{"compound": "Be3Zn3P4", "space_group": "Pmm2", "system": "(010) surface", "method": "DFT-PBEsol", "remark": "perhaps lowered by a distortion", "surface energy [J m-2]": 0.7}
{"compound": "Ba4Si3Br2", "space_group": "P21/c", "system": "(10-1) surface, ending in Ba over Ba and Br, from the bulk band edges", "method": "DFT-HSE06", "E_vac − E_VBM [eV]": 2.0}
{"compound": "α-Al2O3", "system": "complex of a C-for-O substitution and Cu in an interstitial position", "method": "DFT-HSE06", "remark": "C_O–Cu_i(+5) can rearrange into a lower defect; C_O–Cu_i(+5) may not be converged; the host may rearrange around C_O–Cu_i(+5); a level of C_O–Cu_i may be missing", "binding energy E_b for (C_{O}-Cu_{i})••••• from C_{O}••• + Cu_{i}•• (energy cost of separating the pair) [eV]": -0.88}
{"compound": "Ga2NiNa3O6", "space_group": "C2/m", "method": "r²SCAN+U", "ΔE_hull [meV atom⁻¹]": 18, "volumetric mass density [g/cm³]": 4.99}
{"compound": "Ba2Ag2CoO2Se2", "space_group": "I4/mmm", "method": "DFT-r2SCAN", "principal component of the electric field gradient at the silver site [×10²¹ V/m²]": -1.67, "asymmetry parameter η of the Ag EFG tensor": 0.01, "principal component of the electric field gradient at the barium site [×10²¹ V/m²]": 0.57, "asymmetry parameter η of the Ba EFG tensor": 0.90, "abs(C_Q) for Ba [MHz]": 3.23, "highest-frequency Ba NQR line [MHz]": 1.82}
{"compound": "Al8Mo3", "space_group": "C2/m", "system": "neutral Mo vacancy, site 2a at 0 0 0, Mo-rich", "method": "DFT-r2SCAN", "formation energy of the unrelaxed defect [eV]": 2.54, "net moment change [Bohr magnetons]": 0.0}
{"compound": "NbTaSe", "space_group": "I4mm", "method": "HSE06+D3(BJ)", "remark": "doubtful: it includes the strain energy of another functional's geometry", "total energy with respect to the P4mm configuration with 54% unlike-atom pairs [meV atom⁻¹]": -15.32}
{"compound": "La2Au6Zn", "space_group": "P-3m1", "method": "DFT-r2SCAN", "atomic volume [Å³ per atom]": 22}
{"compound": "Ga3La2Ge", "space_group": "Pmm2", "method": "DFT-r2SCAN", "formation energy from the elements [eV per atom]": -0.8}
{"compound": "cubic Na2S", "observed": "volume = 23.39 Å³/atom (diffraction)", "method": "DFT-r2SCAN", "atomic volume [Å³ per atom]": 23}
{"compound": "MoCa3O6", "space_group": "P21/c", "system": "hole carriers", "method": "HSE06 + SOC", "remark": "The holes are so heavy that they may hop rather than move in bands, which the calculation assumes", "thermopower at 300 K for a doping level of 1e+18 cm⁻³ [μV K⁻¹]": 782, "thermopower at 300 K for a doping level of 1e+19 cm⁻³ [μV K⁻¹]": 584, "thermopower at 300 K for a doping level of 1e+20 cm⁻³ [μV K⁻¹]": 386, "thermopower at 300 K for a doping level of 1e+21 cm⁻³ [μV K⁻¹]": 195}
{"compound": "LuPoBr", "space_group": "Pmmn", "method": "r²SCAN + SOC", "spin-splitting energy ΔE (VB) [meV]": 0.00, "valence-band linear Rashba/Dresselhaus spin-splitting coefficient [eV Å]": 0.00, "CB spin splitting [meV]": 0.00, "linear spin-splitting coefficient of the conduction band [eV Å]": 0.00}
{"compound": "Ga2SSeTe (010) surface", "space_group": "Cm", "system": "3.9 Å film", "method": "HISS", "E_vac − E_CBM [eV]": 3.2}
{"compound": "GeTe2", "space_group": "I-42d", "system": "at 300 K", "method": "r²SCAN+rVV10", "frequency at which the normalised accumulated lattice thermal conductivity for 100 nm crystallites reaches 50% [1/cm]": 33, "frequency at which the normalised accumulated lattice thermal conductivity for 100 nm crystallites reaches 90% [1/cm]": 85}
{"compound": "PtPdNiCo", "space_group": "I-4m2", "method": "DFT-r2SCAN", "L* (CIELAB colour)": 87, "CIELAB red-green coordinate a*": -1, "CIE b*": 2, "C* (CIELAB color)": 2}
{"compound": "Cu3CoLa2", "space_group": "Pmm2", "method": "DFT-r2SCAN", "maximum ρλ over the transport axes [×10⁻¹⁶ Ω m²]": 27.4}
{"compound": "zinc-blende AlSb(110) on tetragonal InGaSb2(112) [zincblende (110)]", "method": "r²SCAN+rVV10", "separation work [J m-2]": 1.35, "d_min across the interface [Å]": 2.66, "interface dipole barrier [eV]": 0.07}
{"compound": "HgNd2O4", "space_group": "C2/m", "method": "DFT-r2SCAN", "atomic volume [Å³ per atom]": 17}
{"compound": "C6H5CuN4O2S", "space_group": "P21/c", "method": "r²SCAN+rVV10", "abs(C_Q) for S [MHz]": 35.4, "highest-frequency S NQR line [MHz]": 17.9}
{"compound": "YCuAl2", "space_group": "Cmcm", "method": "DFT-r2SCAN", "formation energy from the elements [eV per atom]": -0.5}
{"compound": "In2TeO6", "space_group": "P42/mnm", "system": "partner: Ag(001)", "method": "DFT-r2SCAN", "work of adhesion at the interface with Ag(001) calculated with the r2SCAN functional [J m-2]": 0.90, "r2SCAN wetting ratio with Ag(001)": 0.45, "r2SCAN interface energy with Ag(001) [J m-2]": 1.36}
{"compound": "Zn2CaSrF8", "space_group": "I-4", "method": "DFT-r2SCAN", "NLO coefficient d_powder [pm/V]": 0.02, "largest second-harmonic generation d coefficient for all-parallel polarisations [pm/V]": 0.03, "Miller's ratio [pm/V]": 0.011}
{"compound": "Ag3GdCl6", "space_group": "C2", "method": "r²SCAN+rVV10", "atomic volume [Å³ per atom]": 25}
{"compound": "HgCu2GeSe3Te", "space_group": "Aem2", "method": "PET-MAD-S 1.6 (machine-learned potential)", "Hill-averaged shear modulus G_H [GPa]": 21.13, "isotropic Young's modulus in the Voigt–Reuss–Hill (VRH) scheme [GPa]": 56.36, "highest zone-center phonon frequency of the computed cell [1/cm]": 248.2, "configurational energy (Cm ordering taken as zero) [meV atom⁻¹]": 2.006, "Poisson's ratio (Voigt–Reuss–Hill average)": 0.333, "polycrystalline longitudinal sound velocity [km s⁻¹]": 3.618}